We ran HISS on the lithium oxide Li$_{2}$O (#62) (under uniaxial strain of +1% in the [010] direction, other dimensions fixed) and found that its computed band gap is 8.48 eV. In the lab, unstrained Li2O (Fm-3m) shows a band gap of 8.0 eV.
When the rubidium strontium cadmium fluoride Rb$_{2}$SrCdF$_{6}$ (#225) is calculated with DFT-HSE06, the computed band gap is 6.77 eV.
We ran DFT-HSE06 on the calcium silver phosphide CaAg$_{4}$P$_{2}$ (#65) and found that its computed band gap is 0.00 eV.
When the lithium lanthanum copper fluoride Li$_{4}$LaCu$_{3}$F$_{12}$ (#204) is calculated with r2SCAN+U, the computed band gap is 0.00 eV.
We ran GW (G₀W₀@r2SCAN) on the strontium titanium tin oxide Sr$_{3}$Ti$_{2}$SnO$_{9}$ (#164) and found that its computed band gap is 4.39 eV.
We ran DFT-HSE06 on Ni$_{3}$TeO$_{6}$ (#206) and found that its computed band gap is 3.02 eV. In the lab, Ni3TeO6 (R3) shows a band gap of 2.6 eV (single crystal, optical transmittance).
We ran DFT (LDA) on YInSTe (R3m) and found that its computed band gap is 0.42 eV.
When the lead bismuth oxide Pb$_{3}$BiO$_{6}$ (#148) is calculated with DFT-HSE06, the computed band gap is 0.00 eV.